Calculations on trigonal YZnNpO6 in P-31c with r2SCAN shifted to the HSE06 gap yield a static index of refraction (electronic only) of 2.16, a high-frequency relative permittivity of 4.68, a real part of the complex refractive index at 589 nm of 2.26, a birefringence in the long-wavelength limit of 0.100, a double refraction for 589 nm light of 0.122 and an Abbe coefficient of 14.
Calculations on tetragonal Ag8Zr in I4/mmm with PBEsol yield a formation enthalpy of 0.04 eV atom⁻¹.
With PBEsol+U, we obtain for CaLa3Ti4O12 in Pm a wavenumber of the most intense infrared band of 342 1/cm, an I_IR of the strongest band of 1860 km/mol, a total IR intensity of 23587 km/mol and a maximum polar LO phonon wavenumber of 698 1/cm.
With r2SCAN, we obtain for the 121Sb Mössbauer spectrum of Rh4SnSb3 in Pm an average Mössbauer isomer shift (IS) referenced to InSb of 1.19 mm/s.
With r2SCAN+rVV10, we obtain for trigonal Cs3Li2PuCl9 in P-3m1 a plutonium site moment of 3.85 μ_B.
With PET-OMat-S+D3(BJ) (machine-learned potential), we obtain for monoclinic silver carbonate (-0.75% biaxial strain in the (010) plane) (remark: without LO-TO splitting) a highest optical phonon frequency at Γ of 1484 1/cm.
With r2SCAN+rVV10, we obtain for triclinic C16H20NiO10 in P-1 an atomic volume of 8.4 Å3/atom. Measurements on it find a volume of 8.92 Å³/atom (293 K, diffraction).
With HSE06+SOC, we obtain for tetragonal BeGeP2 in I-42d a σ_a/τ (undoped, 900 K) of 0.00051 ×10¹⁸ per Ω m s and an intrinsic c-axis conductivity per unit relaxation time (σ_c/τ) at T = 900 K of 0.00038 ×10¹⁸ per Ω m s.
Calculations on tetragonal Nb2Ru5ZnB2 in P4/mbm with r2SCAN yield a 2p-projected electron count per B site in the occupied bands of 2.4 and a band center ε_2p − E_F of occupied B states of -4.34 eV.
With PET-OMat-S (machine-learned potential), we obtain for cubic RuBi2 in Fm-3m a formation enthalpy of 0.27 eV atom⁻¹.
With r2SCAN, we obtain for orthorhombic VFeCoNi in Pmmm a 3d-projected electron count per Ni site in the occupied bands of 8.8 and a band center ε_3d − E_F of occupied Ni states of -2.40 eV.
With r2SCAN, we obtain for orthorhombic CuScO3 in Pnma a total magnetic moment per atom of 0.00 μB/atom.